compound; space group; system; measured; method; result
AsBiSb2; R3m; -; -; r2SCAN+rVV10; "number of electrons in occupied 5p states per Sb atom 3.1; centre of gravity of the occupied Sb 5p states with respect to the Fermi energy -3.21 eV; number of electrons in occupied 4s states per As atom 1.8; centre of gravity of the occupied As 4s states with respect to the Fermi energy -11.20 eV; number of electrons in occupied 4p states per As atom 3.3; centre of gravity of the occupied As 4p states with respect to the Fermi energy -3.89 eV"
Si0.34375Ge0.65625–Ge heterointerface on Ge(001); -; -; -; HSE06 + spin-orbit coupling; "CBO (second layer − the first layer) 0.179 eV; VBO (first layer − the second layer) -0.201 eV; theoretical bandgap of the first layer 0.737 eV; theoretical bandgap of the second layer 0.716 eV"
C17H12F4O; P-1; -; -; r2SCAN+rVV10; "energy above the hull (EAH) 318 meV atom⁻¹; atomisation energy per atom 5.10 eV/atom; density 1.56 g/cc"
LiTlZrSe3; P21/m; -; -; r2SCAN+rVV10; "energy above the hull (EAH) 40 meV atom⁻¹; atomisation energy per atom 4.27 eV/atom; density 5.91 g/cc; ΔHf (incl. SOC) -1.228 eV/atom"
MgN4Sc2Sn; I4/mmm; -; -; DFT-r2SCAN; bulk modulus B 194 GPa
SrCdO2; Pnma; (012) surface; -; DFT-r2SCAN; surface energy σ 1.1 J m-2
BaF5Rh; P2_12_12_1; 300 K; -; DFT-r2SCAN; "intragranular κ_lat along the a axis (grain size 100 nm) 1.2 W/(m K); lattice thermal conductivity along the b axis within a single 100 nm grain 1.2 W/(m K); intragrain lattice thermal conductivity along c for a grain size of 100 nm 1.1 W/(m K)"
ZnAl4; R-3m; (0001) surface; -; DFT-r2SCAN; surface energy σ 0.8 J m-2
Hf4RhZr; P4/mmm; -; -; PET-OMAD-S (machine-learned potential); "modulus of rigidity (Hill average) 35.75 GPa; Young's modulus (Voigt–Reuss–Hill average) 96.14 GPa; elastic stiffness c11 157.6 GPa; elastic stiffness c12 85.88 GPa; elastic stiffness c13 87.31 GPa; elastic stiffness c33 110.2 GPa"
Ba2O6PrSb; R-3; -; -; DFT-r2SCAN; "a-axis thermal pressure coefficient at 300 K 2.5 MPa/K; thermal pressure slope ∂Pth/∂T along b at 300 K 2.5 MPa/K; compressive thermal stress along c per unit temperature rise in a fixed cell at 300 K 4.3 MPa/K"
TiV2Ru; Immm; -; -; DFT-r2SCAN; "44 component of the elastic stiffness tensor in Voigt notation 118 GPa; 55 component of the elastic stiffness tensor in Voigt notation 83.4 GPa; 66 component of the elastic stiffness tensor in Voigt notation 85.8 GPa"
Ac3S7U; Cmcm; -; -; r2SCAN+rVV10; "first-neighbor distance r(U–S) 2.60 Å; first-neighbor distance r(Ac–S) 2.89 Å"
AlMnW; I4mm; -; -; DFT-r2SCAN; "number of electrons in occupied 5d states per W atom 5.1; centre of gravity of the occupied W 5d states with respect to the Fermi energy -2.88 eV; number of electrons in occupied 3d states per Mn atom 6.0; centre of gravity of the occupied Mn 3d states with respect to the Fermi energy -2.01 eV; number of electrons in occupied 3p states per Al atom 2.3; centre of gravity of the occupied Al 3p states with respect to the Fermi energy -3.95 eV"
Fe2Mo3O8; P63mc; -; ordered moment 4.6 μB (for Fe, 4.2 K, neutron powder diffraction); rev-vdW-DF2; "local spin moment on Fe 3.28 μB; local spin moment on Mo 0.06 μB"
CaCu2O3; Pmmn; -; -; SevenNet-l3i5 (machine-learned potential); formation energy per atom -1.4 eV/atom
BaAg2RuF8; P2/m; -; -; DFT-r2SCAN; "Bader volume averaged over Ag sites 20.4 Å^3; Bader volume averaged over Ba sites 24.5 Å^3; Bader volume averaged over Ru sites 10.7 Å^3; Bader volume averaged over F sites 13.9 Å^3"